DFT results

## Tl3Mg2F7 (#139)
r2SCAN shifted to the HSE06 gap results
refractive index in the long-wavelength limit: 1.82
ion-clamped dielectric constant: 3.32
index of refraction at 589 nm: 1.86
static electronic birefringence: 0.019
Δn at 589 nm: 0.023
Vd: 27

## double perovskite Ba2YSbO6
an estimate of Ce³⁺'s light (PBEsol ΔSCF and a learned potential's force constants, scaled to measurement) results
estimated Ce³⁺ 5d–4f photoluminescence (PL) energy: 3.17 eV

## Rb2PtH4 (#136), holes
HSE06 + spin-orbit coupling results
remark: The holes are so heavy that they may hop rather than move in bands, which the calculation assumes
maximum PF/τ at room temperature: 5.7 ×10¹⁰ W/(m K² s)
maximum PF/τ at 600 K: 4.4 ×10¹⁰ W/(m K² s)
maximum PF/τ at 900 K: 3.4 ×10¹⁰ W/(m K² s)

## α-Ti (#194), uniaxial strain ε = +2% along [0001]
MS-PBEl results
mean atomic volume: 18 A^3/atom
lab value: unstrained Ti (P63/mmc): volume = 17.66 Å³/atom (diffraction)

## NiPd5Pt2 (#139)
r²SCAN results
mean Bader charge on nickel atoms: 0.39 e
mean Bader charge on palladium atoms: -0.02 e
mean Bader charge on platinum atoms: -0.15 e

## SnSi2 (#156), biaxially strained by +3.6% in the (0001) plane
PBEsol results
calculated Eg: 0.0 eV

## Li2Pt3B (#212)
optB88-vdW results
formation energy from the elements: -0.6 eV/atom

## Mo2Pd3(001) surface (#139), film 9.9 angstroms in thickness
PBEsol+DMFT results
largest lasting magnetic moment of any d shell in the paramagnetic regime: 0.209 μB
largest instantaneous d-electron local moment: 1.804 μB
m*/m_band: 1.168

## Sc0.5Mg0.5B2 (P6/mmm), random alloy
r²SCAN results
mean atomic volume: 10 A^3/atom

## ZnAl4As4Se (#160)
PBEsol results
formation energy from the elements: -0.5 eV/atom

## Mg4Pt15Sb (#123)
r²SCAN results
formation energy from the elements: -0.6 eV/atom

## Mg2Zr2Zn (I4/mmm)
r²SCAN results
spectral position of the reflectivity minimum: 460 nm
dip reflectance: 52 %